DFT results

At the r2SCAN meta-GGA level, amorphous Ge50Ti26Zr24 oxide (remark: a learned potential made the glass) shows a static dielectric constant of 14.636.
At the r2SCAN meta-GGA level, Ta4NbRh in Cmmm shows a field gradient Vzz (Nb) of -9.65 ×10²¹ V/m², a field gradient's asymmetry (Nb) of 0.04, a quadrupole coupling size (Nb) of 74.7 MHz, a highest NQR line (Nb) of 12.4 MHz, a field gradient Vzz (Rh) of 6.13 ×10²¹ V/m² and a field gradient's asymmetry (Rh) of 0.58.
According to r2SCAN meta-GGA, tetragonal Ir3InAl2 in P4/mmm, No. 123 has a mean Bader charge (Ir) of -1.79 e, a mean Bader charge (In) of 0.82 e and a mean Bader charge (Al) of 2.28 e.
According to HSE12s, C15 CaAl2 in Fd-3m, No. 227 has a volume of 21.5 Å³ per atom. In experiments on it, the volume is 21.49 Å³/atom (diffraction).
At the HSE06 hybrid DFT level, tetragonal K2CdGeSe4 in I-42m, No. 121 shows a theoretical least direct gap of 2.82 eV, a theoretical band gap with spin-orbit coupling of 2.54 eV and a theoretical least direct gap with spin-orbit coupling of 2.77 eV.
At the r2SCAN meta-GGA level, hexagonal Ca5GaAl4Si5 in P-6m2, No. 187 shows a unscreened plasma energy of free electrons of 3.60 eV, a least unscreened plasma energy over polarisations of 2.35 eV, a lowest plasmon of 13.84 eV, a sunlight absorbed by an opaque piece of 55 %, a daylight through a 10 nm film of 40 % and a width of hyperbolic range of 0.00 eV.
At the r2SCAN with HSE06 band edges level, Ho on Y's site in BaY2O4 in Pnma (site 4c at 0.08 0.25 0.89, in the growth that favours it most) shows a formation energy with Fermi level in mid gap of 0.09 eV.
According to r2SCAN meta-GGA, Pt9In2Sn in P4/mmm has a permittivity at 633 nm (ε1) of 2.6 and a permittivity at 633 nm (ε2) of 43.
At the r2SCAN meta-GGA level, the (100) monoclinic Sc4O surface in P2/m, No. 10 shows a surface energy of 1.45 J/m².
At the r2SCAN meta-GGA level, rhombohedral Ag3CuO2 in R-3m, No. 166 shows a gap slope with pressure of 5.5 meV/GPa, a theoretical gap slope with log volume of -0.45 eV, a theoretical least direct gap slope with log volume of -0.45 eV and a hydrostatic bulk modulus of 82.0 GPa.
At the r2SCAN meta-GGA level, orthorhombic Ta3O7F in Cmmm, No. 65 shows an elastic constant (C44) of 73.1 GPa, an elastic constant (C55) of 71.8 GPa and an elastic constant (C66) of 132 GPa.
According to r2SCAN+rVV10, tetragonal VMo2O6 in P42/mnm, No. 136 has a shear modulus of 123 GPa and a Young's modulus of 320 GPa.
At the r2SCAN meta-GGA level, a complex of a calcium vacancy defect and the hydrogen interstitial in cubic calcium difluoride in Fm-3m, No. 225 (remark: v_Ca–H_i(-3) may not be converged) shows a transition level above valence band (-1/-3) of 6.33 eV.
At the r2SCAN with HSE06 band edges level, Al on Zr's site in ZrF4 in P21/c (remark: further charges may be stable) shows a transition level above valence band (0/-1) of 2.41 eV and a transition level below conduction band (0/-1) of 5.43 eV.
At the r2SCAN meta-GGA level, a TaS2/3C-SiC (110) Schottky contact shows an interface energy of 1.99 J/m².
According to r2SCAN meta-GGA, Ni2PdGe2 in Pm has a permittivity at 633 nm (ε1) of -2.5 and a permittivity at 633 nm (ε2) of 19.